r2SCAN predicts that Ta2Nb5Ir (I4/mmm) has a DOS at the Fermi level of 0.64 per eV per atom.
OFR2 gives IrRhSi2 (P21/m) (+0.5% (010) biaxial strain) a cell volume per atom of 14 A^3/atom.
r2SCAN predicts that monoclinic praseodymium scandium borate has a bulk modulus of 158 GPa.
r2SCAN gives CsRbSn2O3 (R-3m) a cell length a of 6.139 Å, a lattice parameter c of 16.15 Å, a volumetric mass density of 4.762 g/cm3, a mean nearest-neighbour distance of 2.364 Å, a minimum distance from Cs to its nearest neighbors of 3.222 Å and a maximum distance from Cs to its first-shell neighbors of 3.222 Å.
optB88-vdW predicts that CuSb (P21/m) has a density of states within about 0.2 eV of the Fermi energy of 0.417 states/eV per atom and a mean Fermi velocity ⟨vF⟩ of 9.501 10⁵ m/s.
r²SCAN+rVV10 gives Au2NpBr6 (C2/c) a theoretical smallest valence-to-conduction band separation at the same k-point of 0.26 eV and a theoretical band gap in the presence of spin-orbit coupling of 0.28 eV.
r²SCAN+rVV10 gives FeVSe3 (P1) a cell volume per atom of 22 A^3/atom.
r2SCAN predicts that ZrTiGeSi3 (C2) (+2.4% uniaxial strain along [001]) has a maximum distance from Ge to its first-shell neighbors of 3.421 Å and a mean transverse normal strain of -0.482 %.
r2SCAN predicts that TiWRh6 (P4/mmm) has an imaginary part of the dielectric constant due to interband transitions at 0.5 eV of 23, an imaginary part of the dielectric constant due to interband transitions at 0.75 eV of 28, an imaginary part of the dielectric constant due to interband transitions at 1 eV of 49, an imaginary part of the dielectric constant due to interband transitions at 1.25 eV of 45, an imaginary part of the dielectric constant due to interband transitions at 1.5 eV of 56 and an imaginary part of the dielectric constant due to interband transitions at 2 eV of 51.
When CsNbO3 (P21/c) is measured, the volume is 18.67 Å³/atom (diffraction). HSE12 predicts that CsNbO3 (R3m) has a cell volume per atom of 15 A^3/atom.
r2SCAN predicts that RbMnAtO6 (P312) has a me* (DOS) of 1.8 m_e, a CB effective density of states at 300 K of 5.9e+19 cm⁻³, a spacing of the two lowest conduction bands in the spin channel of the CBM of 0.53 eV, a valence-band density-of-states effective mass of 25 m_e, a 300 K effective density of valence-band states NV of 3.1e+21 cm⁻³ and an energy separation to the next valence band of the same spin of 0.13 eV.
r2SCAN predicts that Pd2Au5In4 (P2/m) has a ρλ along the worst axis of 20.1 ×10⁻¹⁶ Ω m².
N12 gives Ir5Pt(110) surface (P4/mmm) (d_slab = 7.7 Å) (remark: doubtful: it includes the strain energy of another functional's geometry) a specific surface energy of 3.0 J/m2.
r²SCAN+U gives Cu2Co3O8 (P-1) a main component Vzz of the EFG tensor at Cu of 2.80 ×10²¹ V/m², a Cu-site field-gradient asymmetry parameter of 0.39, a Cu quadrupolar coupling constant CQ (absolute value) of 14.9 MHz and a highest NQR transition frequency for Cu of 7.63 MHz.
r²SCAN with HSE06 band edges predicts that H_i in SrCaZnP2 (Cmc21) (at the chemical potential limit most favorable to the defect) has a charge-state +1 formation energy (EF at the VB maximum) of 0.64 eV and a charge-state -1 formation energy (EF at the VB maximum) of 2.13 eV.
LDA gives Nb3MoRu2 (P4/mmm) (remark: doubtful) a density of states within about 0.2 eV of the Fermi energy of 0.799 states/eV per atom.
r2SCAN gives Hf3Pt12In (P4/mmm) a DOS at the Fermi level of 0.29 per eV per atom.
HSE06 gives ZnPtCl6 (C2) a theoretical smallest valence-to-conduction band separation at the same k-point of 3.35 eV, a theoretical band gap in the presence of spin-orbit coupling of 3.20 eV and a theoretical lowest direct energy gap with spin–orbit effects of 3.37 eV.
LDA predicts that Ir6CoGa5 (Immm) has a theoretical band gap of 0.0 eV.
r2SCAN gives TiTaCrRu (P4mm) a Ta quadrupolar coupling constant CQ (absolute value) of 30.5 MHz, a highest NQR transition frequency for Ta of 6.53 MHz, a main component Vzz of the EFG tensor at Cr of 1.82 ×10²¹ V/m², a Cr-site field-gradient asymmetry parameter of 0.00, a Cr quadrupolar coupling constant CQ (absolute value) of 6.61 MHz and a highest NQR transition frequency for Cr of 3.30 MHz.
HSE06 predicts that RbPdInCl6 (P312) has a theoretical smallest valence-to-conduction band separation at the same k-point of 2.79 eV.
r²SCAN + SOC predicts that electrons in Hf3Ni4Sb4 (I-42m) (remark: The undoped crystal's own electrons and holes change the coefficient by 10 μV/K or more up to 10¹⁸ per cm³ at 600 K and up to 10¹⁹ at 900 K, and the second set's often at heavier doping and lower temperature too. Those values hang on the gap, and on giving electrons and holes the same relaxation time. HSE06 gives these bands a gap of 0.84 eV) has a maximum S²σ/τ at 300 K of 14 ×10¹⁰ W/(m K² s), a maximum S²σ/τ at 600 K of 40 ×10¹⁰ W/(m K² s) and a maximum S²σ/τ at 900 K of 72 ×10¹⁰ W/(m K² s).
r2SCAN gives Mg6PtAu12 (R-3) a first-neighbor distance r(Pt–Au) of 2.76 Å and a first-neighbor distance r(Mg–Au) of 2.77 Å.
r2SCAN predicts that LiP (lithium monophosphide) (P212121) has a mean Bader effective charge QB of Li of 0.88 e and a mean Bader effective charge QB of P of -0.88 e.
r²SCAN+rVV10 shifted to the HSE06 gap gives KGdMnS3 (Cmcm) a direct absorption onset at α = 1 μm⁻¹ of 3.30 eV, a theoretical absorption onset relative to the band gap of 0.27 eV, a direct absorption onset at α = 10 μm⁻¹ of 3.46 eV, an α at 589 nm (direct transitions only) of 0.00 per μm and a limiting efficiency of a 0.5-micrometre-thick solar cell based on the direct absorption spectrum of 2.2 %.
r2SCAN predicts that Mg3Pd4Ga (I4/mmm) has a real part ε1 of the complex permittivity for 633 nm light of -8.3 and an absorptive part ε2 of the complex permittivity for 633 nm light of 6.5.
HSE06 predicts that Ti2V2C3N (Cmmm) has a formation enthalpy of -1.0 eV/atom.
r²SCAN-L predicts that NiMn2TiO6 (R3) (remark: doubtful: so small a gap may close between the k-points) has a theoretical band gap of 0.0 eV.
r2SCAN predicts that MgGaAlS4 (I-4) has a per-axis rms displacement of Mg atoms from equilibrium at 0 K of 0.061 Å, a per-axis rms displacement of Ga atoms from equilibrium at 0 K of 0.044 Å, a per-axis rms displacement of Al atoms from equilibrium at 0 K of 0.053 Å and a per-axis rms displacement of S atoms from equilibrium at 0 K of 0.053 Å.
r²SCAN+rVV10 and r²SCAN predicts that Al3Te3I (Pnma) has an electron Fröhlich parameter αe of 0.457, an electron polaron binding energy of 12 meV, an electron-polaron mass m_pol of 0.38 m_e and an average ħω_LO of 27 meV.
r2SCAN predicts that NbRh6Pt2 (C2/m) has a real part ε1 of the complex permittivity for 633 nm light of -17 and an absorptive part ε2 of the complex permittivity for 633 nm light of 36.
Experimentally, HfB2 (P6/mmm) has a formation enthalpy of -1.104 eV/atom (298 K, vapour pressure). HSE06 predicts that AlB2-type hafnium diboride (remark: doubtful: it includes the strain energy of another functional's geometry) has a formation enthalpy of -1.1 eV/atom.